Simulation summary

compound & space group & theory & result & measured \\
\hline
ZnZr$_6$Cl$_{12}$ & R$\bar{3}$ & r²SCAN & shear modulus 17 GPa; Young's modulus 42 GPa & - \\
AgBSe$_2$ & C2/c & r²SCAN & shear modulus 20.9 GPa; Young's modulus 54.6 GPa; Poisson ratio 0.31; density 6.02 g/cm³; hydrostatic bulk modulus 43.0 GPa; universal anisotropy index 1.9 & - \\
D022-ScAl3 & I4/mmm & r²SCAN & shear modulus 73.1 GPa; Young's modulus 172 GPa; Poisson ratio 0.18; density 2.97 g/cm³; hydrostatic bulk modulus 89.5 GPa; universal anisotropy index 0.26 & ScAl3 (L1_2, Pm-3m): shear modulus 68 GPa (298 K), bulk modulus 99 GPa (298 K); ScAl3 (Pm-3m): Young's modulus 166 GPa (295 K), Poisson's ratio 0.201, density 3.032 g/cm³ (X-ray density) \\
Cr$_2$Mn & I4/mmm & r²SCAN & shear modulus 83.1 GPa; Young's modulus 192 GPa; Poisson ratio 0.15; density 6.35 g/cm³; hydrostatic bulk modulus 91.4 GPa; universal anisotropy index 0.39 & - \\
diyttrium trisulfide & C2/m & r2SCAN+rVV10 & shear modulus 35.1 GPa; Young's modulus 86.5 GPa; Poisson ratio 0.23; density 3.56 g/cm³; hydrostatic bulk modulus 53.3 GPa; universal anisotropy index 0.28 & Y2S3 (monoclinic, P21/m): density 3.87 g/cm³ (theoretical density) \\
Fe6AlGe & P4/mmm & r²SCAN & shear modulus 66 GPa; Young's modulus 175 GPa & - \\
Y3Ir3Al & Cmcm & r²SCAN & shear modulus 36 GPa; Young's modulus 100 GPa & - \\
Ba$_4$Mo$_2$ReO$_{12}$ & R$\bar{3}$m & r2SCAN+U & shear modulus 62 GPa; Young's modulus 158 GPa & - \\
K$_3$AlAs$_2$ & P$\bar{1}$ & r2SCAN+rVV10 & shear modulus 9.6 GPa; Young's modulus 24.7 GPa; Poisson ratio 0.29; density 2.64 g/cm³; hydrostatic bulk modulus 19.3 GPa; universal anisotropy index 0.95 & - \\
Ta$_2$O$_3$N & Pn$\bar{3}$m & r²SCAN & shear modulus 84 GPa; Young's modulus 232 GPa & - \\
AgPd(CO$_3$)$_2$ & P$\bar{1}$ & r²SCAN & shear modulus 26.7 GPa; Young's modulus 72.4 GPa; Poisson ratio 0.36; density 4.93 g/cm³; hydrostatic bulk modulus 74.5 GPa; universal anisotropy index 1.7 & - \\
CsK2Mn3(P2O7)2Cl & P2/c & r2SCAN+U & shear modulus 27.6 GPa; Young's modulus 68.5 GPa; Poisson ratio 0.24; density 3.29 g/cm³; hydrostatic bulk modulus 42.9 GPa; universal anisotropy index 0.32 & - \\
CuFeO3 & R-3 & r2SCAN+U+rVV10 & shear modulus 92 GPa; Young's modulus 242 GPa & - \\
Ca$_2$ScO$_3$ & Immm & r²SCAN & shear modulus 95.8 GPa; Young's modulus 234 GPa; Poisson ratio 0.22; density 3.79 g/cm³; hydrostatic bulk modulus 138 GPa; universal anisotropy index 0.07 & - \\
LaMg$_2$Ge$_2$ & I4/mmm & r²SCAN & shear modulus 39.1 GPa; Young's modulus 97.6 GPa; Poisson ratio 0.25; density 4.93 g/cm³; hydrostatic bulk modulus 63.9 GPa; universal anisotropy index 0.19 & - \\
Co$_2$SnGe & P$\bar{6}$m2 & r²SCAN & shear modulus 57 GPa; Young's modulus 152 GPa & - \\